First-principles data

DFT-r2SCAN run on Ti3Mn2Al in P4/mmm, no. 123 finished: bulk modulus B_0 = 160 GPa
r2SCAN+rVV10 run on SnGeSe2 in Pmn21, no. 31 finished: bulk modulus B_0 = 30 GPa
DFT-r2SCAN run on GdGa in Cmcm, no. 63 finished: bulk modulus B_0 = 67 GPa
DFT-r2SCAN run on Mg3Au2Zn in Cmmm, no. 65 finished: bulk modulus B_0 = 79 GPa
DFT-r2SCAN run on Ca3(PO4)2 in R-3m finished: bulk modulus B_0 = 113 GPa [observed: bulk modulus = 100.2 GPa (powder, 300 K, synchrotron XRD in diamond-anvil cell to 40 GPa)]
DFT-r2SCAN run on Sr3CaF8 in I4/mmm finished: bulk modulus B_0 = 78 GPa
DFT-r2SCAN run on Hg4OF6 in P63mc, no. 186 finished: bulk modulus B_0 = 97 GPa
DFT-r2SCAN run on MnZn6 in R-3m, no. 166 finished: bulk modulus B_0 = 86 GPa
DFT-r2SCAN run on CaMg2Pd in Cmcm finished: bulk modulus B_0 = 46 GPa
DFT-r2SCAN run on Sc2O2(SeO3) in P21/c, no. 14 finished: bulk modulus B_0 = 94 GPa
PET-OMat-S (machine-learned potential) run on CsRb2P in Fm-3m, no. 225 finished: bulk modulus B_0 = 13 GPa
DFT-r2SCAN run on Sr4Ti3Nb2O15 in R-3m finished: bulk modulus B_0 = 194 GPa
DFT-r2SCAN run on Mg8Sn3Ge in Pm-3m finished: bulk modulus B_0 = 48 GPa
r2SCAN+rVV10 run on La2Y2NiBi3S in R3m, no. 160 finished: bulk modulus B_0 = 70 GPa
DFT-r2SCAN run on LaNi5Sn in P63/mmc finished: bulk modulus B_0 = 139 GPa
MACE-MPA-0 (machine-learned potential) run on MgFeIrSn in F-43m, no. 216 (remark: doubtful: the cell is unstable against strain in DFT) finished: bulk modulus B_0 = 129 GPa